At the DFT (r2SCAN) level, Ba2GdB2O6Cl (space group P2_1/m) shows a mean Bader basin volume (Ba) of 25.2 Å³, a mean Bader basin volume (Gd) of 14.2 Å³, a mean Bader basin volume (B) of 1.7 Å³, a mean Bader basin volume (O) of 15.8 Å³ and a mean Bader basin volume (Cl) of 33.0 Å³.
At the Boltzmann equation in PET-MAD, on a structure that the potential relaxed and DFT didn't level, GaZnCaAs2 (space group R-3m) (temperature: 300) shows a share of the lattice thermal conductivity that is tunnelling between modes at 300 K by the Boltzmann equation in a learned potential of 5.21 %, a share of the heat-carrying phonons' scattering that is by four-phonon collisions at 300 K by the Boltzmann equation in a learned potential of 5.6 %, a free path beyond which half of the heat is carried at 300 K by the Boltzmann equation in a learned potential of 30.6 nm, a lattice thermal conductivity along a at 300 K by the Boltzmann equation in a learned potential of 4.62 W/(m K), a lattice thermal conductivity along b at 300 K by the Boltzmann equation in a learned potential of 4.62 W/(m K) and a lattice thermal conductivity along c at 300 K by the Boltzmann equation in a learned potential of 3.48 W/(m K).
According to r2SCANh, TiSiC2 (space group P3m1) has a calculated widest gap near the Fermi level of 1.708 eV and a calculated gap between filled and empty levels of 1.708 eV.
At the r2SCAN+rVV10 level, Ti2HfS6 (space group P-31m) shows an isochoric specific heat at 298 K of 0.430 J/(g K).
According to hybrid DFT (HSE06), carbon at the oxygen position (C_O) in amorphous In2O3 (remark: this method failed its lab check; a learned potential made the glass; only 3 of 6 sites gave a value; often metastable) has a standard deviation over sites of the transition level above valence band (0/-1) of 0.13 eV and a standard deviation over sites of the transition level above valence band (0/-2) of 0.24 eV.
According to DFT (r2SCAN), Sn2Co2La2C (space group C2/m) has a states at the Fermi level per eV per atom of its element (La 5d) of 0.53, a states at the Fermi level per eV per atom of its element (La 4f) of 0.074, a states at the Fermi level per eV per atom of its element (Co 3d) of 0.82, a states at the Fermi level per eV per atom of its element (Sn 5s) of 0.019, a states at the Fermi level per eV per atom of its element (Sn 5p) of 0.34 and a states at the Fermi level per eV per atom of its element (C 2p) of 0.21.
At the DFT (r2SCAN) level, tricobalt nitride (space group P6_322) shows a highest mode slope of 3.7 cm-1/GPa, a highest mode Gruneisen parameter of 1.26, a least Gruneisen parameter of modes from 50 cm-1 of 0.49 and a bulk modulus of 202 GPa.
At the DFT (r2SCAN) level, CuRh14Mn (space group P4/mmm) shows a nearest neighbours (Mn–Rh) of 2.68 Å, a nearest neighbours (Rh–Cu) of 2.68 Å and a nearest neighbours (Rh–Rh) of 2.68 Å.
According to WC, VMgO3 (space group Cmcm) has a net moment of 0.2 μB per atom.
According to r2SCAN+rVV10, Mg4TeSe3 (space group R3m) has a mean on site force constant (Mg) of 93 N/m, a mean on site force constant (Te) of 112 N/m and a mean on site force constant (Se) of 106 N/m.
In the lab, Mn3Si (low temperature form, Fm-3m) shows a density of 6.71 g/cm³ (pycnometry). According to DFT-PBEsol, trimanganese silicide (space group Pm-3n) has a density of 7.52 g/cm³, an energy above competing phases of 53 meV/atom and a states at Fermi level of 1.39 per eV per atom.
At the r2SCAN with HSE06 band edges level, Sr vacancy in Sr6SnO8 (space group Fm-3m) shows an emission width at 300 K (electron capture at charge -1) of 0.61 eV.
According to r2SCAN+U, MnZn2MgO4 (space group I-42m) has a gap slope with pressure of 6.2 meV/GPa, a calculated gap slope with log volume of -0.85 eV, a calculated least direct gap slope with log volume of -1.10 eV, a log moment slope with log volume of 0.03 and a hydrostatic bulk modulus of 136 GPa.
Experiment gives FeSr2O3Cl (P4/nmm) an ordered moment of 3.929 μB (for Fe, 4 K, neutron powder diffraction). According to optB88-vdW, FeSr2O3Cl (space group P4/nmm) has a density of states within about 0.4 eV of the Fermi level of 0.366 states/eV per atom, a spin polarisation near the Fermi level of -75.15 % and a largest spin moment on one atom of 3.641 μB.
According to r2SCAN + spin-orbit coupling, antiperovskite AlSc3C (space group Pm-3m) (remark: The undoped crystal's own electrons and holes change the coefficient by 10 μV/K or more up to 10²⁰ per cm³ at 300 K, up to 10²¹ at 600 K and up to 10²¹ at 900 K, and the second set's often at heavier doping and lower temperature too. Those values, of which some even have their sign reversed, hang on the overlap, and on giving electrons and holes the same relaxation time. r2SCAN can close a real gap. HSE06 gives these bands no gap) has a undoped conductivity over relaxation time (300 K) of 16 ×10¹⁸ per Ω m s, a undoped conductivity over relaxation time (600 K) of 19 ×10¹⁸ per Ω m s and a undoped conductivity over relaxation time (900 K) of 24 ×10¹⁸ per Ω m s.
According to DFT (r2SCAN), W4NbSi10 (space group I4/mmm) has a plasma frequency of 3.00 eV, a rms Fermi velocity of 5.73 ×10⁵ m/s, a resistivity times mean free path of 32.4 ×10⁻¹⁶ Ω m², a lowest plasma frequency of 2.17 eV, a highest plasma frequency of 3.34 eV and a resistivity times mean free path along best axis of 26.0 ×10⁻¹⁶ Ω m².
At the r2SCAN+SOC level, AuPtMg2Ba (space group I4mm) shows an energy of formation of -0.7 eV per atom.
According to r2SCAN+rVV10, GeTa2O7 (space group P2/c) has a net moment of 0.0 μB per atom.
At the r2SCAN+rVV10 level, amorphous C51H29Si15O5 at 2.197 g/cm³ (remark: a learned potential made the glass) shows a pressure of 3.5 GPa.
According to SCAN, Ag3POTe3 (space group Cm) has a calculated smallest direct gap of 0.788 eV.
As measured, W2N (Fm-3m) has a formation enthalpy of -71.9 kJ/mol. According to DFT-PBEsol, ditungsten nitride (space group Pnnm) has an energy of formation of -0.2 eV per atom.
At the r2SCAN+rVV10 with HSE06 band edges level, F on I's site in Ba3S4I2 (space group C2/c) (in equilibrium with the phases into which the crystal would decompose) (remark: further charges may be stable) shows a formation energy with Fermi level at valence band top (charge 0) of 1.31 eV.
At the DFT (r2SCAN) level, the sulfur-iron pair (S_O–Fe_Ga) in β-gallium sesquioxide (remark: Fe_Ga–S_O(+4) may not be converged; S_O(+4) may not be converged; the host may rearrange around S_O(+4)) shows a binding energy (positive if they attract) (Fe_Ga(0) + S_O(+4) → Fe_Ga–S_O(+4)) of 0.24 eV.
At the DFT (r2SCAN) level, CaLaNi4Si2 (space group P-6m2) shows a bulk modulus of 98 GPa.